Compound; Symmetry; Case; Method; Result; measured
Cs2Ni3Se4; #69; at 300 K; r2SCAN+rVV10; "lattice thermal conductivity (a) 3.2 W/(m K); lattice thermal conductivity (b) 3.0 W/(m K); lattice thermal conductivity (c) 0.63 W/(m K)"; -
YScO3; #73; at 300 K; r²SCAN; "lattice thermal conductivity 7.4 W/(m K); isotopically pure lattice thermal conductivity 7.4 W/(m K); lattice thermal conductivity in 100 nm grains 4.7 W/(m K); lattice thermal diffusivity 3.0 mm²/s; isochoric heat capacity 2.44 MJ/(m³ K); heat capacity weighted anharmonic linewidth percent of frequency 1.9"; YScO3 (cubic sesquioxide, Ia-3): thermal conductivity = 4.1 W/(m K) (single crystal, undoped)
Li4Sr3Si2N6; #12; at 600 K; r²SCAN; "lattice thermal conductivity 1.8 W/(m K); isotopically pure lattice thermal conductivity 1.9 W/(m K); lattice thermal conductivity in 100 nm grains 1.7 W/(m K); lattice thermal diffusivity 0.60 mm²/s; isochoric heat capacity 3.09 MJ/(m³ K); heat capacity weighted anharmonic linewidth percent of frequency 5.6"; -
K4ZrTe4; #137; at 300 K; r2SCAN+rVV10; "lattice thermal conductivity 0.51 W/(m K); isotopically pure lattice thermal conductivity 0.51 W/(m K); lattice thermal conductivity in 100 nm grains 0.39 W/(m K); lattice thermal diffusivity 0.52 mm²/s; isochoric heat capacity 0.98 MJ/(m³ K); heat capacity weighted anharmonic linewidth percent of frequency 5.3"; -
MnSc2HfS6; #146; at 600 K; r²SCAN; "lattice thermal conductivity (a) 1.4 W/(m K); lattice thermal conductivity (b) 1.4 W/(m K); lattice thermal conductivity (c) 1.6 W/(m K)"; -
Y3WO6(BO3); #173; at 600 K; r²SCAN; "lattice thermal conductivity (a) 1.5 W/(m K); lattice thermal conductivity (b) 1.5 W/(m K); lattice thermal conductivity (c) 2.0 W/(m K)"; -
TbTaO4; C2/c; at 300 K; r²SCAN; "lattice thermal conductivity 5.7 W/(m K); isotopically pure lattice thermal conductivity 5.7 W/(m K); lattice thermal conductivity in 100 nm grains 4.1 W/(m K); lattice thermal diffusivity 2.2 mm²/s; isochoric heat capacity 2.55 MJ/(m³ K); heat capacity weighted anharmonic linewidth percent of frequency 2.2"; -
Ruddlesden-Popper Sr2TiO4; I4/mmm; at 300 K; r²SCAN; "lattice thermal conductivity (a) 6.5 W/(m K); lattice thermal conductivity (b) 6.5 W/(m K); lattice thermal conductivity (c) 5.0 W/(m K)"; Sr2TiO4 (I4/mmm): thermal conductivity = 2.9 W/(m K) (film, 200 nm, along c, 295 K, time-domain thermoreflectance)
MgGaMoO4; #74; at 600 K; r2SCAN+U; "lattice thermal conductivity 14 W/(m K); isotopically pure lattice thermal conductivity 14 W/(m K); lattice thermal conductivity in 100 nm grains 7.9 W/(m K); lattice thermal diffusivity 3.9 mm²/s; isochoric heat capacity 3.48 MJ/(m³ K); heat capacity weighted anharmonic linewidth percent of frequency 1.7"; -
Ba3CaFe2O9; #194; at 300 K; r2SCAN+U; "lattice thermal conductivity (a) 2.5 W/(m K); lattice thermal conductivity (b) 2.5 W/(m K); lattice thermal conductivity (c) 2.8 W/(m K)"; -
ZnTeO4; #13; at 600 K; r²SCAN; "lattice thermal conductivity (a) 3.2 W/(m K); lattice thermal conductivity (b) 2.7 W/(m K); lattice thermal conductivity (c) 3.5 W/(m K)"; -
FeInTeO6; #102; at 300 K; r2SCAN+U; "lattice thermal conductivity (a) 14 W/(m K); lattice thermal conductivity (b) 14 W/(m K); lattice thermal conductivity (c) 14 W/(m K)"; -